Computed values

| formula | space group | case | measured | theory | remark | result |
|---|---|---|---|---|---|---|
| HgZn4Te5 (mercury zinc telluride) | No. 82 | - | - | PBEsol | - | highest Γ-point phonon frequency of the simulation cell 183.4 cm^-1; directional harmonic mean hole mass ⟨1/m_h*⟩⁻¹ 0.149 m_0 |
| zinc diarsenide (ZnAs2) | No. 14 | - | band gap 1.05 eV (a direct gap, at an unstated temperature, from exciton absorption spectra) | HSE06 | - | calculated E_g^dir 0.91 eV |
| copper dialuminide (CuAl2) | No. 141 | - | - | r2SCAN | - | ε_2^inter(0.5 eV) 53; ε_2^inter(0.75 eV) 43; ε_2^inter(1 eV) 65; ε_2^inter(1.25 eV) 58; ε_2^inter(1.5 eV) 39; ε_2^inter(2 eV) 32 |
| Ag3TaS4 (silver tantalum sulfide) | No. 215 | Ag_Ta center | - | r2SCAN+rVV10 with HSE06 band edges | further charges may be stable | transition level ε(+/0) measured from the VBM 0.20 eV; transition level ε(+/0) measured down from the CBM 2.58 eV; transition level ε(0/−) measured from the VBM 0.82 eV; transition level ε(0/−) measured down from the CBM 1.95 eV; transition level ε(−/2−) measured from the VBM 1.95 eV; transition level ε(−/2−) measured down from the CBM 0.82 eV |
| Fr2AmO2F4 | C2/m | - | - | r2SCAN | - | net spin moment 0.33 μB/atom |
| C14H6Br2S4 | No. 14 | - | - | r2SCAN+rVV10 | - | cell volume per atom 13.4 Å3/atom |
| Ca3LaSe4 | Cmmm | - | - | r2SCAN+rVV10 | - | daylight transmission at 10 nm thickness 92 %; hyperbolic bandwidth 0.00 eV; mean imaginary part of the interband dielectric function from 800 to 2500 nm 0.66 |
| potassium sodalite (Al3K4Si3O12Cl) | - | - | - | r2SCAN | signs depend on the cell's orientation | e14 -0.01 C/m² |